## BaIrGa (P4/nmm), (001) surface
r2SCAN meta-GGA results
vacuum work function: 1.92 eV

## NiAs-type baria
r2SCAN meta-GGA results
computed E_gap: 2.89 eV
experiment: BaO (rocksalt, Fm-3m): band gap = 4.0 eV

## C3 Li2 O9 Zn2 (R32)
r2SCAN meta-GGA results
ρ_calc: 3.55 g/cc
decomposition energy (negative if stable): 26 meV per atom
cohesive energy Ec: 5.12 eV atom⁻¹

## Br1 Gd1 H1 (R-3m)
r2SCAN+rVV10 results
average volume per atom: 20.8 A^3/atom

## GaPO4 (C2)
r2SCAN meta-GGA results
ρ_calc: 2.69 g/cc
decomposition energy (negative if stable): 28 meV per atom
cohesive energy Ec: 5.22 eV atom⁻¹
experiment: GaPO4 (α-quartz homeotype, P3121): density = 3.57 g/cm³ (single crystal, 298 K)

## Co1 K1 Ni1 Se2 (C222), double counting: fixed, kelvin: 600
PBEsol+DMFT at 600 K with a fixed double counting, paramagnetic results
Eg (DMFT, paramagnetic): 0.0 eV
ratio of the DMFT effective mass to the band mass: 2.9
Sommerfeld constant per formula unit calculated within DMFT: 50.8 mJ/(mol K²)
largest dynamically screened local magnetic moment along a single axis in the paramagnetic phase (DMFT): 1.5 Bohr magnetons
maximum root-mean-square z component of the instantaneous local moment in DMFT: 1.87 Bohr magnetons

## Pb2 S3 Sr1 (P-3m1)
HSE06 hybrid DFT results
computed minimum direct band gap: 1.76 eV
computed band gap in the presence of spin-orbit coupling: 1.31 eV

## Bi1 Sb1 Se1 Te2 (C2/m), sheet, N = 3 layers
PBE0@PBE results
E_vac − E_VBM: 5.15 eV

## Ba1 Cd1 Te2 (Pnma)
r2SCAN+rVV10 results
ρ_calc: 5.80 g/cc
cohesive energy Ec: 3.42 eV atom⁻¹

## C1 Mo1 Ti1 (R3m)
DFT (PBEsol) results
near-Fermi-level density of states (DOS, window half-width ≈ 0.2 eV): 0.722 states/eV per atom
average vF: 2.638 10⁵ m/s
free-carrier plasma energy averaged over all directions: 3.444 eV
basal-plane Drude plasma energy ħω_p: 3.351 eV
c-axis unscreened plasma energy: 3.624 eV
direction-averaged ρλ: 13.07 10⁻¹⁶ Ω m²

## argentic oxide (P4_2/mmc)
r2SCAN meta-GGA results
computed E_gap: 0.00 eV
experiment: AgO (P21/c): band gap = 1.0 eV (lower end of a quoted experimental range)

## Os2 Sc1 (P6_3/mmc)
DFT (PBEsol) results
bulk modulus: 259 GPa

## K1 Mg1 Sb1 (P4/nmm)
an independent-particle absorption spectrum (r2SCAN+rVV10, shifted to HSE06's gap) results
Δn(589 nm): 0.218
RI at 589 nm: 3.18
computed absorption onset offset E_onset − Eg: 0.26 eV

## Sc1 V1 (Pm-3m)
DFT (PBEsol) results
remark: not the ground state
ΔHf: 0.40 eV atom⁻¹

## GaAs containing 10^18.4 Be atoms/cm³, grown at 450 °C and anion richness 0.55 (0 = anion-poor, 1 = anion-rich)
r2SCAN results
log10 of the hole concentration in cm⁻³: 18.40
acceptor ionization energy EA: 0.0202 eV
supersaturation in energy terms: -0.597 eV

## manganese(II) antimonate (P-31m)
r2SCAN+U results
average volume per atom: 12.2 A^3/atom
experiment: volume = 12.16 Å³/atom (298 K, diffraction)

## tetragonal platinous sulfide, under uniaxial strain of +3% in the [001] direction
GLLB-SC results
computed E_gap: 0.90 eV
experiment: PtS (tetragonal, B17, P42/mmc): band gap = 0.64 eV (polycrystal, thermal gap, p-type)

## zinc(II) chloride (I-42d), nonmagnetic calculation
r2SCAN meta-GGA results
average volume per atom: 25.8 A^3/atom
experiment: ZnCl2 (P21/c): volume = 25.33 Å³/atom (diffraction)

## weissbergite (TlSbS2) (P-1)
DFT (PBE) results
ρ_calc: 5.50 g/cc
decomposition energy (negative if stable): -24 meV per atom
cohesive energy Ec: 3.05 eV atom⁻¹
experiment: density = 5.79 g/cm³ (weissbergite)

## Al3 Ni2 Sc1 (P4/mmm)
r2SCAN meta-GGA results
ρ_calc: 4.70 g/cc
decomposition energy (negative if stable): 125 meV per atom
cohesive energy Ec: 4.58 eV atom⁻¹
DOS at EF: 0.51 per eV per atom

## rutile titanium(IV) oxide (P4_2/mnm), uniaxial ε_[100] = +2%, ε⊥ = 0
HSE06 hybrid DFT results
computed E_gap: 3.38 eV
experiment: unstrained TiO2 (rutile, P42/mnm): band gap = 3.0 eV (direct)

## Rb3BaI5 (P63/mmc)
r2SCAN meta-GGA results
ΔHf: -1.74 eV atom⁻¹

## Ba2 O5 Sr3 (I4/mmm)
r2SCAN+rVV10 results
ρ_calc: 5.49 g/cc
decomposition energy (negative if stable): 29 meV per atom
cohesive energy Ec: 5.38 eV atom⁻¹

## skutterudite rhodium triarsenide
r2SCAN meta-GGA results
average volume per atom: 19.2 A^3/atom
experiment: volume = 18.86 Å³/atom (diffraction)

## platinum, under uniaxial strain of +3% in the [110] direction
MACE-MPA-0 (machine-learned potential) results
average volume per atom: 15.8 A^3/atom
experiment: unstrained Pt (Fm-3m): volume = 15.09 Å³/atom (diffraction)

## Mo1 S1 Te1 (R3m), sheet, layer number N = 1
r2SCAN+rVV10 results
energy of cleavage: 0.44 J m-2

## Bi1 La1 Te3 (C2/m)
r2SCAN meta-GGA results
clamped-ion dielectric permittivity ε(∞): 11.69

## Ag1 Al1 (P-3m1)
r2SCAN meta-GGA results
average vF: 8.532 10⁵ m/s

## Al2 Ge2 Sr1 (P-3m1), cell parameters taken from CaAl2Ge2
DFT (PBE) results
near-Fermi-level density of states (DOS, window half-width ≈ 0.2 eV): 0.129 states/eV per atom

## La2HfN2Se2 (I4/mmm)
r2SCAN+rVV10 results
ρ_calc: 7.66 g/cc
decomposition energy (negative if stable): 20 meV per atom
cohesive energy Ec: 6.44 eV atom⁻¹

## Sr4Ge4SeS7 (P21)
HSE06 hybrid DFT results
computed E_gap: 2.30 eV

## VReBr6 (P42/m)
r2SCAN+U+rVV10 results
transport spin polarization for the optimal current direction: 0.0 %
largest altermagnetic splitting between spin-up and spin-down bands: 0.00 eV
mean altermagnetic band splitting: 0.000 eV
energy of the lowest non-altermagnetic order relative to the lowest altermagnetic order: -0.6 meV per magnetic atom